Simulation summary

Mo3ZrN4 [P-6m2]
functional: optB88-vdW
ΔE_f: -0.7 eV/atom

Cu2(PO4)(OH) [Pnnm]
functional: r2SCAN
ΔE_f: -1.5 eV/atom
lab value: formation enthalpy = -1384 kJ/mol, or -1.594 eV/atom (powder, 298.15 K, acid-solution calorimetry in 5 N HCl)

SrSn4As5 [R-3m]
functional: r2SCAN
ΔE_f: -0.3 eV/atom

CaRh2P2 [I4/mmm]
functional: LDA
ΔE_f: -1.1 eV/atom

HfWSi4 [F222]
functional: PET-MAD-S 1.6 (machine-learned potential)
ΔE_f: -0.3 eV/atom

NiCr2Se2S2 [C2/m]
functional: r2SCAN+rVV10
ΔE_f: -0.8 eV/atom

LuMg2TaN4 [C2/c]
functional: r2SCAN
ΔE_f: -1.5 eV/atom

CdNi(CN)2 [P31m]
functional: r2SCAN+rVV10
ΔE_f: 0.3 eV/atom

K2GeCl6 [P-3m1]
functional: r2SCAN+rVV10
ΔE_f: -1.6 eV/atom

Na3Mn2FeSb3 [Cmme]
functional: r2SCAN
ΔE_f: -0.4 eV/atom

rock-salt BaSe [Fm-3m]
functional: r2SCAN+rVV10
ΔE_f: -2.4 eV/atom
lab value: formation enthalpy = -89 kcal/mol (298.15 K)

ThPt3 [Pm-3m]
functional: r2SCAN
ΔE_f: -1.1 eV/atom